Simulation summary

ZnAl2Te4 [I-4]
functional: r²SCAN+rVV10
volume: 30 Å³/atom

ordered K<sub>0.25</sub>Na<sub>0.75</sub>AlSiO<sub>4</sub> [I-4]
functional: r²SCAN
volume: 14 Å³/atom
expt.: K0.25Na0.75AlSiO4 (P63): volume 13.02 Å³/atom (diffraction)